Debye temperature, by material and method

Al2Si2O5(OH)4 (P1)
- calculated, r2SCAN+rVV10: 518 K
- lab: 500 K (powder, calorimetric, adiabatic calorimetry)

diamond cubic Si (Fd-3m)
- calculated, PET-OMat-S (machine-learned potential): 616.7 K
- calculated, PBE+D3: 629 K
- calculated, r2SCAN: 659.5 K
- calculated, PBEsol: 624.8 K
- calculated, LDA: 634 K
- calculated, HSE06: 659 K
- calculated, PBE: 630.9 K
- calculated, SCAN: 663.4 K
- lab: 640 K (diamond, 300 K)
- lab: 625 K (diamond type)
- lab: 645 K (compiled low-temperature limit)
- lab: 658 K (diamond, below 4 K)

C40 CrSi2 (P6222)
- calculated, PET-OMAD-S (machine-learned potential): 763.2 K
- calculated, PBE: 802.6 K
- calculated, PBEsol: 825.1 K
- calculated, MACE-MPA-0 (machine-learned potential): 757.9 K
- calculated, r2SCAN: 847.4 K
- calculated, PW91: 793 K
- lab: 793 K (single crystal, from elastic constants, from the single-crystal elastic constants of Nakamura)

EuTe (Fm-3m)
- calculated, PET-OMat-S (machine-learned potential): 185.4 K
- calculated, PBEsol: 199.7 K
- calculated, r2SCAN+rVV10: 194.3 K
- lab: 140 K (calorimetric, specific heat)

D019 Ti3Ga
- calculated, PET-OMAD-S (machine-learned potential): 425.6 K
- calculated, PBEsol: 416.8 K
- calculated, r2SCAN: 433 K
- lab: 430 K (polycrystal, calorimetric, specific heat)

rock-salt CoO
- calculated, PET-OMat-S (machine-learned potential): 513.4 K
- lab: 517 K (298 K, from elastic constants)

hexagonal BN
- calculated, r2SCAN+rVV10: 1032 K
- lab: 598 K (hexagonal (h-BN))

chalcopyrite CuInSe2
- calculated, PBEsol: 228.1 K
- calculated, PBE: 222 K
- calculated, PET-OMAD-S (machine-learned potential): 215.3 K
- calculated, HSE06: 234 K
- calculated, vdW-DF-cx: 216 K
- calculated, rVV10: 213 K
- calculated, PBE0: 236 K
- calculated, vdW-DF3-opt2: 216 K
- lab: 243.7 K (polycrystal, from elastic constants, pulse-echo overlap sound velocities)
- lab: 221.9 K (chalcopyrite)
- lab: 222 K (limit T to 0 K)

GdBCO (Ba2GdCu3O7)
- calculated, r2SCAN: 425 K
- lab: 374 K (calorimetric, nominal O7-δ)

C16 Zr2Fe
- calculated, PET-OMAD-S (machine-learned potential): 237.3 K
- calculated, r2SCAN: 207 K
- calculated, PBEsol: 267.7 K
- lab: 261 K (polycrystal, calorimetric, relaxation calorimetry)

GdNi2 (Fd-3m)
- calculated, r2SCAN: 297 K
- lab: 245 K (MgCu2 type, polycrystal, calorimetric, Debye plus linear term fitted above Curie point, heat capacity fit)

UB4 (P4/mbm)
- calculated, r2SCAN: 682 K
- lab: 686.4 K (polycrystal, from elastic constants, resonant ultrasound)

α-WB (I41/amd)
- calculated, HSE06: 583 K
- calculated, r2SCAN: 570 K
- calculated, PBEsol: 564.8 K
- calculated, PET-OMAD-S (machine-learned potential): 515.1 K
- calculated, PET-OMat-S (machine-learned potential): 507.3 K
- lab: 391 K (calorimetric, low-temperature specific heat)

tetragonal perovskite PbTiO3
- calculated, PBEsol: 343.8 K
- calculated, r2SCAN: 327.7 K
- calculated, PBE+U: 314.5 K
- calculated, LDA: 383.5 K
- calculated, rev-vdW-DF2: 348.3 K
- calculated, PBE: 316.9 K
- calculated, PET-OMAD-S (machine-learned potential): 329.3 K
- calculated, PET-MAD-S 1.6+D3(BJ) (machine-learned potential): 352.3 K
- lab: 337 K (polycrystal, calorimetric, specific heat)

LaRhSb (Pnma)
- calculated, r2SCAN: 246 K
- lab: 252 K (orthorhombic TiNiSi-type, calorimetric, heat capacity)